compound, symmetry, case, observed, theory, remark, result
monoclinic RbLiCoMnSe3, "C2/m, no. 12", -, -, r²SCAN, -, volume 26.7 Å³/atom
orthorhombic Zr2Ir3Si5, "Ibam, no. 72", -, -, r²SCAN, -, elastic constant (C44) 96.1 GPa; elastic constant (C55) 48.1 GPa; elastic constant (C66) 91.8 GPa
cubic YMgPdAu, "F-43m, no. 216", -, -, r²SCAN, -, bulk modulus 94 GPa
La4Zn3Si5, P-6m2, -, -, r²SCAN, -, "electrons per atom (filled shells, La 5d) 2.4; band centre from the Fermi level (filled shells, La 5d) -2.09 eV; electrons per atom (filled shells, La 4f) 0.1; band centre from the Fermi level (filled shells, La 4f) -1.73 eV; electrons per atom (filled shells, Zn 3d) 9.9; band centre from the Fermi level (filled shells, Zn 3d) -7.49 eV"
tetragonal Y4MgRu3, "P4/mmm, no. 123", -, -, r²SCAN, -, field gradient Vzz (Y) 3.27 ×10²¹ V/m²; field gradient's asymmetry (Y) 0.77; field gradient Vzz (Mg) 0.25 ×10²¹ V/m²; field gradient's asymmetry (Mg) 0.00; quadrupole coupling size (Mg) 1.22 MHz; highest NQR line (Mg) 0.367 MHz
monoclinic MgBeSe2, "Cm, no. 8", -, -, r²SCAN, -, highest phonon frequency 524 cm-1; highest longitudinal phonon frequency at gamma 521 cm-1; mean phonon frequency 247 cm-1; Debye temperature of the mean phonon frequency 474 K; widest phonon gap 77 cm-1; zero point energy 45.9 meV/atom
orthorhombic HfTaNbC3, "Imm2, no. 44", -1% [100] uniaxial strain, -, PBEsol, -, lowest optical phonon at the zone centre (negative if imaginary) 142.7 cm⁻¹
delafossite RhPdO2, -, -2.4% [0001] uniaxial strain, "unstrained RhPdO2 (R-3m): band gap = 0 eV (metallic, no gap)", HSE06, -, theoretical band gap 0.00 eV
tetragonal LaRhC2, "P41, no. 76", -, -, r2SCAN with spin–orbit coupling, "The undoped crystal's own electrons and holes change the coefficient by 10 μV/K or more up to 10²⁰ per cm³ at 300 K, up to 10²⁰ at 600 K and up to 10²¹ at 900 K, and the second set's often at heavier doping and lower temperature too. Those values hang on the gap, and on giving electrons and holes the same relaxation time. r2SCAN can close a real gap. HSE06 gives these bands a gap of 0.19 eV", "undoped Seebeck coefficient (a, 300 K) 69 μV/K; undoped Seebeck coefficient (a, 600 K) 51 μV/K; undoped Seebeck coefficient (a, 900 K) 33 μV/K; undoped Seebeck coefficient (c, 300 K) -176 μV/K; undoped Seebeck coefficient (c, 600 K) -155 μV/K; undoped Seebeck coefficient (c, 900 K) -130 μV/K"
tetragonal La2Ag3Al5, "P-4m2, no. 115", -, -, r²SCAN, -, interband ε2 (3 eV) 11; interband ε2 (5 eV) 5.9
orthorhombic Ca5AsN5, "Pbcm, no. 57", -, -, r²SCAN, -, hole mass (along a) 2.2 m_e; hole mass (along c) 2.6 m_e; hole mass (along b) 4.9 m_e
Zn3P2S8, P-3m1, -, -, r²SCAN, -, "electrons per atom (filled shells, Zn 3d) 10; band centre from the valence band top (filled shells, Zn 3d) -6.28 eV; electrons per atom (filled shells, P 3p) 2.8; electrons per atom (filled shells, S 3p) 4.7; band centre from the valence band top (filled shells, S 3p) -2.70 eV"
Cs2PuO4, I4/mmm, -, -, r²SCAN, -, theoretical least direct gap 0.73 eV; theoretical band gap with spin-orbit coupling 0.27 eV
tetragonal YMnIrSi2, "I-4m2, no. 119", -, -, r²SCAN, -, shear modulus 91.4 GPa; Young's modulus 228 GPa; Poisson ratio 0.25; density 7.98 g/cm³; hydrostatic bulk modulus 149 GPa; universal anisotropy index 0.05
Zr5CuSn3, P63/mcm, "neutral Cu vacancy, Cu-rich", -, r²SCAN, -, unrelaxed formation energy 0.61 eV; change of net moment 0.0 μB
monoclinic K8Co3O8, "C2/m, no. 12", -, -, HSE06, -, sizes of the largest moments within atomic spheres (Co) 2.72 μB; sizes of the largest moments within atomic spheres (O) 0.34 μB
monoclinic ordered Ta2.5Nb2.5Ir, "C2/m, no. 12", -, -, r²SCAN, -, states at Fermi level with spin-orbit coupling 0.50 per eV per atom; cohesive energy with spin-orbit coupling 7.13 eV/atom
PdZn in contact with F-terminated diamond(110), -, -, -, r2SCAN with HSE06 band edges, this method failed its lab check, electron barrier 0.45 eV; hole barrier 4.85 eV
CoF3, I4/mcm, -, -, r2SCAN+U, -, theoretical least direct gap 2.53 eV
Y5Si3, P63/mcm, -, -, r²SCAN, -, rms displacement along one axis at 298 K (Y) 0.088 Å; rms displacement along one axis at 298 K (Si) 0.090 Å
rhombohedral Ba3Y4O9, "R32, no. 155", -, -, r²SCAN, signs depend on the cell's orientation, piezoelectric stress coefficient (e11) -0.05 C/m²; piezoelectric stress coefficient (e14) 0.19 C/m²
(001) tetragonal ZrCoGe surface, "P4/nmm, no. 129", 6.4 Å thick, -, PBEsol+DMFT, -, largest lasting moment of a d shell in the paramagnet 0.358 μB; largest instantaneous moment of a d shell 1.428 μB; mass enhancement of the quasiparticles 1.435
monoclinic Ba2GeTe5, "Cm, no. 8", -, -, r2SCAN+rVV10 shifted to the HSE06 gap, -, refractive index at 589 nm (at 3° from a) 2.82; refractive index at 589 nm (along b) 3.10; refractive index at 589 nm (nearly perpendicular to the ab plane) 3.73
insoluble anhydrite (calcium sulfate), -, "N substituting for O, on the 8g position, fractional coordinates 0.17, 0.51, 0.25", -, HSE06, further charges may be stable, transition level above valence band (0/-1) 3.09 eV; transition level below conduction band (0/-1) 5.00 eV
amorphous Si58N42 at 2.301 g/cm³, -, -, -, r²SCAN, a learned potential made the glass, static dielectric constant 10.563
orthorhombic RbZnBr3, "Cmc21, no. 36", -, -, r2SCAN+rVV10, -, energy of formation -1.43 eV/atom
rhombohedral SnGeO3, "R-3, no. 148", evaluated at temperature T = 300 K, -, r2SCAN+rVV10, -, frequency below which heat is carried in 100 nm grains (50%) 72 cm-1; frequency below which heat is carried in 100 nm grains (90%) 222 cm-1
trigonal Ta4Au2CN, "P-3m1, no. 164", -, -, r²SCAN, -, reflectance (450 nm) 49 %; reflectance (550 nm) 52 %; reflectance (633 nm) 56 %; reflectance (650 nm) 56 %
layered perovskite Sr2RuO4, I4/mmm, dilute Si solute, -, r²SCAN, it replaces Ru; with a chemical potential of -0.86 eV for the replaced atom, heat of solution from its element -5.65 eV
monoclinic BaAsSe2, "C2, no. 5", -, -, r²SCAN, -, powder d 32.1 pm/V; largest d with pump and harmonic polarised alike 57.4 pm/V; Miller ratio 0.146 pm/V
hexagonal CaIn2As2, "P63/mmc, no. 194", -, -, r2SCAN+rVV10 shifted to the HSE06 gap, -, refractive index at long wavelengths 3.40; electronic permittivity 11.6; refractive index at 589 nm 3.97; birefringence at long wavelengths 0.287; birefringence at 589 nm 0.176; onset of direct absorption at 1 per μm 0.84 eV
tetragonal Pt2CuAl, "P4/mmm, no. 123", -, -, r²SCAN, -, highest phonon energy 42 meV